Sr₂SeS (R-3m), temperature: 300 by HSE06 hybrid DFT -> HSE06 κph(300 K) along the crystallographic c axis from the Peierls–Boltzmann equation 6.39 W/mK
Zn₂HgMgSe₄ (I-42m), temperature: 300 by HSE06 hybrid DFT -> HSE06 κph(300 K) along the crystallographic c axis from the Peierls–Boltzmann equation 3.03 W/mK
beta-SiC, temperature: 300 by HSE06 hybrid DFT -> HSE06 κph(300 K) along the crystallographic c axis from the Peierls–Boltzmann equation 529.86 W/mK [measured: thermal conductivity 490 W/(m K) (β (3C), single crystal, 300 K)]
SnMg₂SiAs₄ (I-4), temperature: 300 by HSE06 hybrid DFT -> HSE06 κph(300 K) along the crystallographic c axis from the Peierls–Boltzmann equation 14.19 W/mK
monoclinic NbAlO₄, temperature: 300 by HSE06 hybrid DFT -> HSE06 κph(300 K) along the crystallographic c axis from the Peierls–Boltzmann equation 15.26 W/mK [measured: thermal conductivity 2 W/(m K) (polycrystal, 90.6% dense, 298 K, laser flash with DSC heat capacity)]
W₃Zn₂O₈ (P6₃mc), temperature: 300 by HSE06 hybrid DFT -> HSE06 κph(300 K) along the crystallographic c axis from the Peierls–Boltzmann equation 6.53 W/mK
BeZnTe₂ (P-4m2), temperature: 300 by HSE06 hybrid DFT -> HSE06 κph(300 K) along the crystallographic c axis from the Peierls–Boltzmann equation 18.01 W/mK, HSE06 gain in phonon thermal conductivity at 300 K on removing isotope scattering 9.6 %